Simulation summary

At the DFT-r2SCAN level, Sc4As3 (I-43d) shows a G of 48.2 GPa, an elastic modulus of 123 GPa, a transverse contraction ratio of 0.28, a density ρ of 4.91 g/cm3, a bulk modulus of 91.3 GPa and a universal anisotropy index A^U of 0.17.
At the DFT-r2SCAN level, Na2ZnSiO4 (sodium zinc orthosilicate) (Pc) shows a G of 34.6 GPa, an elastic modulus of 91.3 GPa, a transverse contraction ratio of 0.32, a density ρ of 3.39 g/cm3, a bulk modulus of 83.2 GPa and a universal anisotropy index A^U of 0.95. In experiments on it, the density is 3.4 g/cm³ (single crystal).
At the r²SCAN+U level, CaCu5O6 (P42/mmc) shows a G of 38 GPa and an elastic modulus of 107 GPa.
At the DFT-r2SCAN level, Sn3PdIr2Y3 (P-62m) shows a G of 50.8 GPa, an elastic modulus of 133 GPa, a transverse contraction ratio of 0.31, a density ρ of 9.69 g/cm3, a bulk modulus of 117 GPa and a universal anisotropy index A^U of 1.4.
According to DFT-r2SCAN, AlPrGe (I4_1md) has a G of 57.4 GPa, an elastic modulus of 139 GPa, a transverse contraction ratio of 0.21, a density ρ of 5.87 g/cm3, a bulk modulus of 79.9 GPa and a universal anisotropy index A^U of 0.21. In the lab, AlPrGe (I41md) shows a bulk modulus of 81.4 GPa (synchrotron powder XRD in a diamond anvil cell).
At the DFT-r2SCAN level, Zn2Pt9Cr (P4/mmm) shows a G of 85.7 GPa, an elastic modulus of 229 GPa, a transverse contraction ratio of 0.34, a density ρ of 18.2 g/cm3, a bulk modulus of 235 GPa and a universal anisotropy index A^U of 0.35.
At the DFT-PBEsol level, Mo2VC2 (R-3m) shows a G of 137 GPa and an elastic modulus of 356 GPa.
According to DFT-r2SCAN, Co2CaGe2 (I4/mmm) has a G of 68.1 GPa, an elastic modulus of 162 GPa, a transverse contraction ratio of 0.19, a density ρ of 6.29 g/cm3, a bulk modulus of 86.4 GPa and a universal anisotropy index A^U of 0.14.
According to DFT-r2SCAN, SnAlO3 (P-31m) has a G of 49.7 GPa, an elastic modulus of 131 GPa, a transverse contraction ratio of 0.31, a density ρ of 4.66 g/cm3, a bulk modulus of 114 GPa and a universal anisotropy index A^U of 2.4.
According to DFT-r2SCAN, ZnAuRuSc (Pmmm) has a G of 61.3 GPa, an elastic modulus of 162 GPa, a transverse contraction ratio of 0.32, a density ρ of 10.8 g/cm3, a bulk modulus of 153 GPa and a universal anisotropy index A^U of 0.90.
At the DFT-r2SCAN level, AlRuCoV (F-43m) shows a G of 103 GPa, an elastic modulus of 267 GPa, a transverse contraction ratio of 0.30, a density ρ of 7.85 g/cm3, a bulk modulus of 219 GPa and a universal anisotropy index A^U of 0.55.
According to r²SCAN+rVV10, C15H9BrCl2O (P-1) has a G of 5.1 GPa, an elastic modulus of 13.5 GPa, a transverse contraction ratio of 0.33, a density ρ of 1.86 g/cm3, a bulk modulus of 12.7 GPa and a universal anisotropy index A^U of 3.7.
At the r²SCAN+rVV10 level, InMgCs2Br6 (Fm-3m) shows a G of 15 GPa and an elastic modulus of 39 GPa.
At the DFT-r2SCAN level, Ru2Tb3Ge3 (Cmcm) shows a G of 58.8 GPa, an elastic modulus of 149 GPa, a transverse contraction ratio of 0.27, a density ρ of 9.24 g/cm3, a bulk modulus of 107 GPa and a universal anisotropy index A^U of 0.21.
At the DFT-r2SCAN level, HfZn2Ga2 (Cmcm) shows a G of 70.7 GPa, an elastic modulus of 175 GPa, a transverse contraction ratio of 0.24, a density ρ of 9.30 g/cm3, a bulk modulus of 110 GPa and a universal anisotropy index A^U of 0.28.
According to DFT-r2SCAN, Ta24NiS49 (Cm) has a G of 23 GPa and an elastic modulus of 58 GPa.